C15 LaMg₂; r²SCAN; λep: 0.530; electron MFP at 300 K: 3.779 nm
B2 ZrOs; r²SCAN; λep: 0.112; electron MFP at 300 K: 57.30 nm
fluorite-type lutetium dihydride (Fm3̄m); r²SCAN; λep: 0.334; electron MFP at 300 K: 10.03 nm
B2 MgY (Pm3̄m); PBEsol (remark: doubtful); λep: 0.540
fluorite-type PtGa2 (Fm-3m), -2% biaxial strain in the (110) plane; PBEsol; λep: 0.686; electron MFP at 300 K: 7.554 nm
LuNi₂ Laves phase (Fd3̄m); PBEsol; λep: 0.184; electron MFP at 300 K: 7.620 nm
rocksalt tin arsenide (Fm3̄m); r²SCAN; λep: 0.545; electron MFP at 300 K: 10.39 nm [expt.: electron–phonon coupling constant 0.62 (by McMillan's formula, from transport and heat capacity measurements)]
Pt (Fm-3m); r²SCAN; λep: 0.697; electron MFP at 300 K: 5.066 nm [expt.: electron–phonon coupling constant 0.6 (empirical, from tunnelling, Tc and specific heat)]
L12 LuPt3 (Pm-3m); PBEsol; λep: 0.279; electron MFP at 300 K: 10.38 nm
rock-salt ScSe (Fm-3m); r²SCAN (remark: doubtful); λep: 3.018; electron MFP at 300 K: 1.324 nm
B2 ruthenium aluminide (Pm3̄m); r²SCAN; λep: 0.389; electron MFP at 300 K: 8.740 nm
rocksalt scandium phosphide; PBEsol (remark: doubtful); λep: 0.118